Sc4Pt3 in P4/mmm by r2SCAN (remark: the magnetic order is undecided) => largest atomic moment 0.07 μB, magnetisation 0.04 T, size of the spin polarisation at Fermi level 9 %, lead of parallel spins over the best other order 1 meV per magnetic atom
Si2CSn in Fmm2 by PET-OMat-S (machine-learned potential) (remark: without LO-TO splitting) => highest zone-center phonon frequency 678 cm⁻¹
LaNi4Sn2 in I4/mcm, element: Sn by r²SCAN, harmonic => lowest optical phonon at Γ (negative if imaginary) by r2SCAN 74 cm⁻¹, highest phonon at Γ without the LO shift by r2SCAN 261 cm⁻¹, lowest phonon among the waves that double the cell (negative if imaginary) by r2SCAN -17 cm⁻¹, most imaginary phonon (negative, or 0 if there is none) by r2SCAN -17 cm⁻¹, top of the phonon spectrum by r2SCAN 266 cm⁻¹
Na2HCl in P4/mmm by PBEsol => mean electron effective mass 0.43 electron masses
YTeI in Pmmn by r²SCAN+rVV10 => lowest optical vibration at Γ 43 cm⁻¹, highest vibration at Γ, with the longitudinal shift 211 cm⁻¹
ordered Zr0.5Ti0.5C in P63/mmc by r2SCAN => density 5.84 g/cm³, cohesive energy 7.24 eV/atom, states at Fermi level 0.113 per eV per atom
CaAl2O4 in Cmcm by r2SCAN => density 3.95 g/cm³, energy above competing phases 90 meV/atom, cohesive energy 6.18 eV/atom [lab value: CaAl2O4 (P21/c): density = 2.98 g/cm³]
Li2FeO3 in C2/m, double counting: following, kelvin: 600 by PBEsol+DMFT at 600 K, paramagnetic => paramagnet's largest lasting local moment along one axis by DMFT 3.8 μB, largest instantaneous local moment along one axis by DMFT 3.93 μB
KLi2Sb in Fm-3m by r2SCAN => density 3.11 g/cm³, energy above competing phases 72 meV/atom, cohesive energy 2.26 eV/atom
hcp Sc in P63/mmc by PBEsol => volume 24 Å³ per atom [lab value: volume = 24.81 Å³/atom (diffraction)]
Cu3Pt in Pm-3m by PET-OMAD-S (machine-learned potential) => bulk modulus 185 GPa
ordered LiIn1.5Al0.5 in Pmma by r²SCAN, for the best-conducting or the mean polarisation => energy of the lowest plasmon for the best-conducting or the mean polarisation 11.71 eV
VHO in P4/mmm by r²SCAN linear response, mean field => mean-field Néel temperature by linear response 1291 K
Ba4ZnSn2WO12 in P4/mmm by r2SCAN => net magnetic moment 0.0 μB per atom
BaFe2Al6Si3 in P6/mmm by r2SCAN => density 4.09 g/cm³, energy above competing phases -5 meV/atom, cohesive energy 4.21 eV/atom, states at Fermi level 0.14 per eV per atom
A15 Mo3Al, at 6 GPa by PBEsol => lattice constant a 4.881 Å, density 8.989 g/cm³, mean distance to the nearest neighbour 2.513 Å, shortest distance from Mo to its first shell of neighbours 2.441 Å, longest distance from Mo to its first shell of neighbours 2.989 Å, change in volume -2.361 % [lab value: Mo3Al (A15, Pm-3n) at ambient pressure: a = 4.95 Å; Mo3Al (Pm-3n) at ambient pressure: density = 8.2 g/cm³]